Q: What does r²SCAN+rVV10 give for monoclinic Ag2GeHgS2Te2 in C2?
A: The volume is 26.9 Å³/atom.

Task: estimate the r²SCAN result for B2O3-I.
Answer: volume 9.2 Å³/atom
In experiments on B2O3 (P3121), the volume is 9.05 Å³/atom (diffraction).

Q: What does r²SCAN give for triclinic AsSe4Tl3Zn in P1 (-1% biaxial strain in the (001) plane)?
A: The volume is 28.8 Å³/atom.

Q: What does r²SCAN+rVV10 give for monoclinic AuCl3H2Rb6 in C2/m?
A: The volume is 33.7 Å³/atom.

Task: estimate the r²SCAN+rVV10 result for CsYbBr3 in Pm-3m.
Answer: volume 36.1 Å³/atom

Q: What does LDA give for monoclinic CoFe2Pd3 in P2/m?
A: The volume is 12.6 Å³/atom.

Q: What does r²SCAN give for trigonal Fe6HSi6 in P3?
A: The volume is 10.2 Å³/atom.

Q: What does r²SCAN give for monoclinic C3SY6 in P21/m?
A: The volume is 21.2 Å³/atom.

Task: estimate the HSE result for tetragonal BaTiO3 in P4mm.
Answer: volume 12.9 Å³/atom
In the lab, it shows a volume of 12.85 Å³/atom (diffraction).

Q: What does r²SCAN+U+rVV10 give for Sr2CuO3Cl in P4/nmm?
A: The volume is 15.2 Å³/atom.

Q: What does PET-MAD-S 1.6 (machine-learned potential) give for Ta2NbV2 in Amm2?
A: The volume is 16.4 Å³/atom.

Task: estimate the LDA result for β-quartz GeO2 in P6222.
Answer: volume 15.6 Å³/atom
In experiments on GeO2 (P42/mnm), the volume is 9.21 Å³/atom (diffraction).

Task: estimate the r²SCAN result for tetragonal FeLa4Zn3 in P4/mmm.
Answer: volume 26.1 Å³/atom

Task: estimate the r²SCAN result for Rb3PO3S in R3c.
Answer: volume 23.1 Å³/atom

Q: What does r²SCAN+rVV10 give for Zr2TiCo6Sn3 in Immm?
A: The volume is 14.7 Å³/atom.

Task: estimate the r²SCAN result for tetragonal AgPt6Ta in P4/mmm.
Answer: volume 15.6 Å³/atom

Q: What does HSE give for orthorhombic CaMgO10Ti4 in Amm2 (+1% uniaxial strain along [001])?
A: The volume is 14.0 Å³/atom.

Q: What does r²SCAN give for MgPt3Sn5 in C2/c?
A: The volume is 21.9 Å³/atom.

Task: estimate the GGA-PBEsol result for monoclinic P2Pd8Sb in C2/m (+0.75% biaxial strain in the (100) plane).
Answer: volume 15.1 Å³/atom

Task: estimate the r²SCAN+D3(BJ)-ATM+SOC result for tetragonal AlGaS4Sr in P4/nbm.
Answer: volume 23.4 Å³/atom

Q: What does PET-OMat-S (machine-learned potential) give for tetragonal ScSeZr in P4/nmm?
A: The volume is 21.9 Å³/atom.

Task: estimate the HSE result for rhombohedral ordered Cs1.5Na1.5As in R-3m.
Answer: volume 41.0 Å³/atom

Task: estimate the r²SCAN result for rhombohedral Al2CoFe4 in R-3m.
Answer: volume 11.9 Å³/atom

Task: estimate the HSE result for Al2TeSe2 in P1.
Answer: volume 27.8 Å³/atom